r²SCAN run on Sr2CaF6 in Immm finished: ε(0) = 7
GGA-PBEsol run on ScMg4 in I4/m (remark: without LO-TO splitting) finished: maximum zone-center phonon frequency (no LO-TO splitting) = 260 1/cm
GGA-PBEsol run on Ca2ZnSi3 in Imm2 finished: ω_ln = 17.9 meV, intrinsic London penetration depth = 60 nm, coherence length ξ of the defect-free superconductor = 1345 nm, twice the first moment of the Eliashberg function α²F(ω) = 235 meV²
HSE run on Sn5S2Br6 in C2/m finished: theoretical E_g^dir = 2.06 eV
r²SCAN run on CaAuZn in Pnma finished: magnetization M = 0.0 μB/atom
r²SCAN run on ZnBe2S3 in Pmn21 finished: density ρ = 3.10 g/cm³, energy above the lowest-energy combination of other phases = 28 meV per atom, cohesion energy = 4.10 eV/atom
GGA-PBEsol run on 2H-SiC in P63mc, (11-20) facet, H-terminated 7.7 Å slab finished: surface electron affinity (EA) = 2.3 eV
r²SCAN run on HoGa3(BO3)4 in R32 finished: ε(0) = 15
r²SCAN run on La4Cu3MoO12 in R3m (remark: the magnetic order is undecided) finished: maximum local magnetic moment = 0.55 μB, volume magnetization μ_0M = 0.04 T, energy advantage of parallel spin alignment over the best alternative arrangement = -47 meV per magnetic atom
r2SCAN+rVV10 run on ZnBe2I4Br2 in P-4n2 finished: density ρ = 4.33 g/cm³, energy above the lowest-energy combination of other phases = 8 meV per atom, cohesion energy = 2.84 eV/atom
GGA-PBE run on VMoN2 in P-6m2 finished: density of electronic states g(E) within roughly 0.2 eV on either side of the Fermi level = 0.546 states/eV per atom
HSE run on AcOBr in P4/nmm finished: theoretical E_g^dir = 5.46 eV
r²SCAN run on Cs2Na2BeP2 in R-3m finished: formation energy from the elements = -0.4 eV/atom
r²SCAN run on HfCuGe2 in P4/nmm finished: density ρ = 9.98 g/cm³, energy above the lowest-energy combination of other phases = -3 meV per atom, cohesion energy = 4.94 eV/atom, DOS at the Fermi level = 0.38 per eV per atom
r²SCAN run on Na2HgSnS4 in I-42m finished: density ρ = 3.80 g/cm³, cohesion energy = 2.99 eV/atom
GGA-PBE run on GdMgPd in P-62m finished: formation energy from the elements = -0.7 eV/atom
GGA-PBEsol run on Al2AsP in P-4m2 finished: bulk modulus B = 79 GPa
r2SCAN+rVV10 run on LiTlCl2 in I4/mcm finished: density ρ = 5.00 g/cm³, energy above the lowest-energy combination of other phases = 40 meV per atom, cohesion energy = 3.28 eV/atom
GGA-PBEsol run on NaNbS2 in P63/mmc finished: lowest optical phonon frequency at Γ (imaginary shown as negative) = 52.84 1/cm, mean κ_lat (T = 300 K) = 13.90 W/m·K, lattice thermal conductivity perpendicular to the c axis at 300 K = 18.66 W/m·K, κ_ph ∥ c at 300 K = 4.386 W/m·K, isotopically pure lattice thermal conductivity κ_pure at 300 K, averaged over x, y and z = 13.97 W/m·K
GGA-PBE run on Li8Ag3O8 in Pmm2 finished: density ρ = 3.93 g/cm³, energy above the lowest-energy combination of other phases = 156 meV per atom, cohesion energy = 3.54 eV/atom, DOS at the Fermi level = 0.21 per eV per atom
r2SCAN+rVV10 run on Cs2MgScCl6 in P-6m2 finished: density ρ = 3.28 g/cm³, energy above the lowest-energy combination of other phases = 16 meV per atom, cohesion energy = 3.90 eV/atom
r²SCAN run on ZrCoAl in Cmcm (remark: the magnetic order is undecided) finished: magnetization M = 0.0 μB/atom
r²SCAN run on AlB2-type YB2 in P6/mmm finished: ρ_ab (phonon-limited, 300 K) = 14.18 μΩ cm, phonon resistivity ρ_ph parallel to c at T = 300 K = 15.70 μΩ cm, λ = 0.415, average distance an electron travels between collisions at 300 K = 9.719 nm [experimental value: resistivity 39 μΩ cm (single crystal, in the basal plane, 293 K), resistivity 39 μΩ cm (300 K)]
r2SCAN's bands fitted to HSE06's (with spin-orbit coupling) run on 2H-PbI2 in P-3m1, temperature: 300, bands: hse06, carriers: electrons, doping: 19 finished: band gap used in the calculation (HSE06 with spin-orbit coupling) = 2.01 eV
r²SCAN run on Li2Cd2Se3 in P42/nmc finished: density ρ = 4.65 g/cm³, energy above the lowest-energy combination of other phases = 38 meV per atom, cohesion energy = 2.85 eV/atom
GGA-PBE run on Eu2AlF7 in C2/m finished: density ρ = 4.73 g/cm³, energy above the lowest-energy combination of other phases = 49 meV per atom, cohesion energy = 5.17 eV/atom
r²SCAN run on Cs3Au3SbAs in R3m finished: density ρ = 6.86 g/cm³, cohesion energy = 2.81 eV/atom
PBEsol+DMFT at 600 K, paramagnetic run on PbTcO4 in I41/a, double counting: following, kelvin: 600 finished: E_g (DMFT, paramagnetic) = 0.0 eV, m*/m_DFT from DMFT = 1.8, coefficient of the T-linear electronic heat capacity per formula unit in DMFT = 17.3 mJ/(mol K²), largest PM-state long-lived site magnetic moment along one axis calculated with DMFT = 0.6 μB, largest single-axis instantaneous local moment from dynamical mean-field theory = 1.74 μB
rSCAN run on AlBNP in P3m1, under uniaxial strain of +1% in the [11-20] direction, other dimensions fixed finished: theoretical minimum vertical band gap = 1.621 eV
PW91 run on TiWAlC in P63mc finished: formation energy from the elements = -0.5 eV/atom
r²SCAN run on AuZnAl in F-43m finished: plasma energy (minimum over polarisation directions) = 8.78 eV, solar absorptance of a flat surface = 16 %, localized surface plasmon resonance quality factor −ε_1/ε_2 at 633 nm = 4.11, power reflection coefficient at 633 nm = 90 %, luminous transmittance in daylight (10 nm film) = 47 %
r²SCAN run on Bi2Ni2Al2O9 in Pbam finished: largest local spin magnetic moment μ_spin = 0.930 μB